Calculated properties

Crystal & Space group & System & lab value & Theory & Result \\
\hline
monoclinic CrOSe & C2/m & - & - & r2SCAN & phonon entropy Sph(50 K) 4.8 J/(mol K); phonon entropy Sph(100 K) 18.0 J/(mol K); phonon entropy Sph(200 K) 46.5 J/(mol K); phonon entropy Sph(298 K) 69.9 J/(mol K); phonon entropy Sph(600 K) 117.3 J/(mol K); phonon entropy Sph(1000 K) 154.5 J/(mol K) \\
Pu4C2Cl5 & Immm & - & - & r2SCAN & distance to the convex hull 0.0 meV atom⁻¹; cohesive energy (E_coh) 4.88 eV/atom; total density of states (TDOS) at EF 0.47 per eV per atom; unrenormalised electronic heat capacity coefficient 12.1 mJ/(mol K²); mass density 7.91 g/cm^3; formation energy with SOC -1.678 eV/atom \\
orthorhombic GaGd2Ge & Amm2 & - & - & r2SCAN & distance to the convex hull 0.0 meV atom⁻¹; cohesive energy (E_coh) 4.57 eV/atom; total density of states (TDOS) at EF 0.36 per eV per atom; unrenormalised electronic heat capacity coefficient 3.36 mJ/(mol K²); mass density 7.96 g/cm^3 \\
γ-Si3N4 & Fd-3m & - & Si3N4 (phase not stated): heat capacity 98 J/(mol K) (ceramic, 298 K, sintered) & r2SCAN & heat capacity at constant volume (50 K) 0.7 J/(mol K); heat capacity at constant volume (100 K) 10.5 J/(mol K); heat capacity at constant volume (200 K) 52.5 J/(mol K); heat capacity at constant volume (298 K) 91.0 J/(mol K); heat capacity at constant volume (600 K) 144.9 J/(mol K); heat capacity at constant volume (1000 K) 163.1 J/(mol K) \\
monoclinic Al2GaN3 & Cm & - & - & r2SCAN & heat capacity at constant volume (50 K) 4.8 J/(mol K); heat capacity at constant volume (100 K) 24.0 J/(mol K); heat capacity at constant volume (200 K) 64.2 J/(mol K); heat capacity at constant volume (298 K) 94.2 J/(mol K); heat capacity at constant volume (600 K) 131.4 J/(mol K); heat capacity at constant volume (1000 K) 142.8 J/(mol K) \\
tetragonal Ga2Rh4CoMn & P4/mmm & - & - & r2SCAN & distance to the convex hull 10 meV atom⁻¹; cohesive energy (E_coh) 4.97 eV/atom; total density of states (TDOS) at EF 0.26 per eV per atom; unrenormalised electronic heat capacity coefficient 4.96 mJ/(mol K²); mass density 10.28 g/cm^3 \\
MnPS3 & C2/m & - & - & r2SCAN+rVV10 & phonon entropy Sph(50 K) 11.5 J/(mol K); phonon entropy Sph(100 K) 39.5 J/(mol K); phonon entropy Sph(200 K) 92.0 J/(mol K); phonon entropy Sph(298 K) 132.0 J/(mol K); phonon entropy Sph(600 K) 212.0 J/(mol K); phonon entropy Sph(1000 K) 274.0 J/(mol K) \\
LiAlAs2O7 & C2 & - & - & r2SCAN & heat capacity at constant volume (50 K) 21 J/(mol K); heat capacity at constant volume (100 K) 68 J/(mol K); heat capacity at constant volume (200 K) 144 J/(mol K); heat capacity at constant volume (298 K) 189 J/(mol K); heat capacity at constant volume (600 K) 244 J/(mol K); heat capacity at constant volume (1000 K) 263 J/(mol K) \\
tetragonal InSm2Ge2 & P4/mbm & - & - & r2SCAN & total density of states (TDOS) at EF 0.42 per eV per atom; unrenormalised electronic heat capacity coefficient 4.95 mJ/(mol K²); mass density 7.81 g/cm^3 \\
Ge-III & - & - & Ge (Fd-3m): standard entropy 31.09 J/(mol K) (298.15 K, evaluated compilation) & r2SCAN, harmonic & upper-to-lower edge frequency ratio of the lowest phonon band gap (r2SCAN, 1 if no gap) 1; DFT-r2SCAN zero point energy 32.6 meV atom⁻¹; phonon entropy at 298 K calculated with r2SCAN 33.0 J/(mol K) \\
rhombohedral Al2Cu2Co3 & R3m & - & - & PBEsol+DMFT & Sommerfeld coefficient 64.995 mJ/(mol K²) \\
orthorhombic CdYCsSe3 & Cmcm & - & - & r2SCAN+rVV10 & heat capacity at constant volume (50 K) 71.4 J/(mol K); heat capacity at constant volume (100 K) 116.4 J/(mol K); heat capacity at constant volume (200 K) 139.8 J/(mol K); heat capacity at constant volume (298 K) 145.2 J/(mol K); heat capacity at constant volume (600 K) 148.2 J/(mol K); heat capacity at constant volume (1000 K) 149.4 J/(mol K) \\
orthorhombic RuIr & Pmma & - & - & r2SCAN & mean linear thermal expansivity at room temperature 6.116 ppm/°C; mode-averaged Grüneisen parameter at room temperature 2.306; Cp at room temperature 48.82 J/(mol K); entropy at 298.15 K 63.42 J/(mol K) \\
hexagonal Ru3Mo & P-6m2 & - & - & r2SCAN, quasi-harmonic to first order, at constant pressure, with the electrons' part, if any & heat capacity at constant pressure at room temperature (r2SCAN) 98.0 J/(mol K) \\
Sc3ZnGa2 & P4/mmm & - & - & r2SCAN & distance to the convex hull 32 meV atom⁻¹; cohesive energy (E_coh) 3.78 eV/atom; total density of states (TDOS) at EF 0.49 per eV per atom; unrenormalised electronic heat capacity coefficient 6.90 mJ/(mol K²); mass density 5.07 g/cm^3 \\
tetragonal InMg2CuTe4 & I-42m & element: Cu & - & r2SCAN+rVV10, harmonic & upper-to-lower edge frequency ratio of the lowest phonon band gap (r2SCAN, 1 if no gap) 1.09; DFT-r2SCAN zero point energy 25.8 meV atom⁻¹; phonon entropy at 298 K calculated with r2SCAN 325.6 J/(mol K); mean vibration frequency of copper atoms with the r²SCAN meta-GGA 115 cm^-1; ⟨F⟩_Cu (r²SCAN) 57 N/m; one-dimensional root-mean-square displacement of copper at 0 K from r2SCAN 0.0553 Å \\